rhombohedral Fe<sub>2</sub>Sb<sub>3</sub> (space group R-3c), (0001) plane strained biaxially by -0.75% / PBEsol+DMFT / γ 17.550 mJ/(mol K²)
orthorhombic Al<sub>2</sub>RuSr (space group Cmcm) / PBEsol+DMFT / γ 7.716 mJ/(mol K²)
Zr6FeSn2 (space group P-62m) / PBEsol+DMFT / γ 29.151 mJ/(mol K²)
hexagonal V<sub>4</sub>C<sub>2</sub>PS (space group P-6m2), (11-20) face, film 4.6 angstroms in thickness / PBEsol+DMFT / γ 16.384 mJ/(mol K²)
Hf3TiC2N2 (space group P4/mmm) / PBEsol+DMFT / γ 4.968 mJ/(mol K²)
tetragonal Ni<sub>2</sub>CaAs<sub>2</sub> (space group P4/nmm) / PBEsol+DMFT / γ 8.790 mJ/(mol K²) [experimental value: Ni2CaAs2 (I4/mmm): Sommerfeld coefficient 9.3 mJ/(mol K²) (from 2 to 10 K, from the heat capacity, on a single crystal)]
orthorhombic Ni<sub>2</sub>LaAsN (space group Cmcm) / PBEsol+DMFT / γ 10.920 mJ/(mol K²)
tetragonal AlFeGe (space group P4/nmm), sheared by +4.5% between the [110] and [001] axes / PBEsol+DMFT / γ 5.049 mJ/(mol K²)